First-principles data

When N2O in Pnma (at 4 GPa) is calculated with PET-OMAD-S+D3(BJ) (machine-learned potential), the volume is 11.5 Å³ per atom. We ran r²SCAN on RbLu(SeO₄)₂ in P3̄, #147 and found that its volume is 17.4 Å³ per atom. We ran r²SCAN on KNpF₅ (potassium neptunium fluoride) in C2/c, #15 and found that its volume is 22.3 Å³ per atom. When LaOBr in P4/nmm, #129 (at 1.5 gigapascals) is calculated with GGA-PBEsol, the volume is 20.2 Å³ per atom. In experiments on LaOBr (P4/nmm) at ambient pressure, the volume is 21.31 Å³/atom (diffraction). We ran HSEsol on OsGa2 in Fddd and found that its volume is 13.8 Å³ per atom. When RaSr3Mn4O12 in P-6m2 is calculated with r²SCAN+U, the volume is 12.2 Å³ per atom. We ran r²SCAN on Ga2(SeO3)3 in P63/m and found that its volume is 17.7 Å³ per atom. We ran r²SCAN on the Hf-V-Sn compound HfVSn in P4/nmm, #129 and found that its volume is 19.5 Å³ per atom.